Calculated properties

WMoS₂Te₂ (space group P3m1), point defect Mo_Te⁰ (next to 3 Mo), 24-atom host supercell, chemical potentials taken from the elemental phases by rev-vdW-DF2 → E_f 3.99 eV
TaTc₂Si (space group Fm-3m) by r2SCAN → total magnetic moment per atom 0.00 μB/atom
LiTlSe₂ (space group I-4m2) by G₀W₀@r2SCAN (with r2SCAN's spin-orbit coupling added) → calculated min. direct gap (G0W0, incl. SOC) 1.24 eV, calculated Eg,dir − Eg (G0W0+SOC) 0.06 eV
B1 ZnO by PET-OMAD-S (machine-learned potential) → lattice thermal conductivity (κxx + κyy + κzz)/3 at room temperature 7.042 W m⁻¹ K⁻¹, average κL at room temperature (isotopically pure) 7.121 W m⁻¹ K⁻¹; vs expt.: ZnO (P63mc): thermal conductivity 54 W/(m K) (300 K, handbook value)
BaCeAg2O4 (space group C2/m) by r2SCAN → heat of formation -2.16 eV per atom
NaMgH3 (space group Pnma) by r2SCAN+rVV10 → heat of formation -0.31 eV per atom; vs expt.: formation enthalpy -145 kJ/mol (from hydrogen's equilibrium pressures)
Lu₅(BO₃)₃(CO₃)₃ (space group P3) by r2SCAN → clamped-ion dielectric permittivity ε(∞) 2.93, frequency of the lowest-lying optic mode at the zone centre 38 cm-1, ω_max(Γ) with LO–TO splitting 1624 cm-1
LaNiSi (space group I4₁md) by r2SCAN → heat of formation -0.73 eV per atom
(01-12)-oriented Chevrel-phase TlMo₆S₈ surface by r2SCAN → surface energy 0.42 J m⁻²
double perovskite Ba₂YTaO₆ (space group Fm-3m) by r2SCAN+rVV10 → total magnetic moment per atom 0.00 μB/atom
KTlAg₂Se₂ (space group P2₁/m) by r2SCAN+rVV10 → mass density 7.05 g cm⁻³, energy relative to the most stable decomposition products 14 meV atom⁻¹, cohesive energy per atom 3.05 eV per atom
wurtzite MgSe (space group P63mc) by r2SCAN+rVV10 → mean atomic volume 26.1 Å³ per atom
TiAgAl₂ (space group P4/mmm) by r2SCAN → θD from elastic constants 459.0 K
EuScSb (space group I4/mmm) by r2SCAN → mass density 6.17 g cm⁻³, energy relative to the most stable decomposition products -22 meV atom⁻¹, cohesive energy per atom 3.95 eV per atom, N(EF) 0.63 per eV per atom
RbNbF6 (space group R-3) by r2SCAN → mass density 3.76 g cm⁻³, energy relative to the most stable decomposition products -53 meV atom⁻¹, cohesive energy per atom 4.97 eV per atom
NdPtSb (space group P63mc) by r2SCAN+rVV10 → mean atomic volume 24.0 Å³ per atom
B11 TiAg (space group P4/nmm) by PBEsol (remark: without LO-TO splitting) → top zone-centre optical mode 301 cm-1
hexagonal Na3Sb (space group P63/mmc), -1% biaxial strain in the (0001) plane by PBE+D3(BJ) → conduction-band effective mass 0.07 m₀
TiGeSb (space group P4/nmm) by r2SCAN → average DOS within approximately ±0.2 eV of the Fermi level 0.411 states/eV per atom, direction-averaged Drude plasma frequency 4.041 eV, basal-plane Drude plasma energy ħω_p 4.676 eV, c-axis Drude plasma frequency 2.293 eV, orientationally averaged ρλ figure of merit 17.00 10⁻¹⁶ Ω m², in-plane ρλ product 12.78 10⁻¹⁶ Ω m²
Sr₂Ca₂SbBr₅ (space group Immm), gap: HSE06, wavelength: 589, thickness: 500 by r2SCAN with spin-orbit coupling, by independent particles and with the shift to HSE06's gap (remark: rough) → optical absorption coefficient at 589 nm including spin-orbit coupling 2.04 per μm
SrIn₄ (space group C2/m) by r2SCAN → total magnetic moment per atom 0.00 μB/atom
Pt₂Ga₃ (space group P-3m1), keeping the Pt₂Al₃ lattice by LDA → average DOS within approximately ±0.2 eV of the Fermi level 0.216 states/eV per atom
Mn₂WMoO₆ (space group P1) by r2SCAN+U → mass density 6.83 g cm⁻³
KPtTl (space group F-43m) by r2SCAN → total magnetic moment per atom 0.00 μB/atom